Within r2SCAN+rVV10, ordered Sn0.1Ge0.9 (#2) is found to have a V/N of 23.7 Å³/atom.

In10Ba7 (#166) was studied in r²SCAN, where its ⟨q_Bader⟩(Ba) equals 1.08 e and its ⟨q_Bader⟩(In) equals -0.75 e.

A (001) slab of ThCr2Si2-type Co2SrSi2 (#139) (top layer a half-occupied layer of Sr, then Si) was studied in r²SCAN, where its E_surf equals 1.16 J/m2.

In the lab, the interface of AlSb with InAs shows a valence band offset of 0.13 eV (AlSb's edge is the higher, (001) face). Within r2SCAN+rVV10 with HSE06 band edges, the cubic InAs(100)/cubic AlSb(100) heterojunction, coincidence cell 2 is found to have a barrier height for holes going from InAs to AlSb of -0.13 eV.

CuSi2P3 (Cm) was studied in TM, where its V/N equals 17.6 Å³/atom.

ordered Hg0.25Mg0.75O (#115) was studied in PBEsol, where its CBM effective mass equals 0.27 m_0.

Within r²SCAN, a (110) slab of Sr6Li23 (#225) (top layer Li11Sr2, then 2 Li and, on the other side, top layer 2 Li, then 2 Sr) is found to have a surface energy averaged over both terminations of 0.46 J/m2 and an average isotropic surface stress (positive = tensile) of 0.1 N/m.

Measurements on CdSe (P63mc) find a volume of 28.05 Å³/atom (diffraction). Within r2SCAN+rVV10, zinc-blende cadmium(II) selenide is found to have a V/N of 28.4 Å³/atom.

MnBiSbO6 (#163) was studied in r2SCAN+U, where its V/N equals 12.7 Å³/atom.

Within r²SCAN, Cm2O2(SO4) (C2/c) is found to have an enthalpy of formation of -2.81 eV per atom.

Within r²SCAN, Rh5Sc6 (#71) is found to have a scandium 3d occupation number per atom of 1.8, a mean energy of the filled scandium 3d states measured from the Fermi level of -2.29 eV, a rhodium 4d occupation number per atom of 8.4 and a mean energy of the filled rhodium 4d states measured from the Fermi level of -2.79 eV.

Within PBEsol, Al2In3As3P2 (#160) (remark: doubtful) is found to have a κ_L along the c axis at 300 K of 9.108 W m-1 K-1.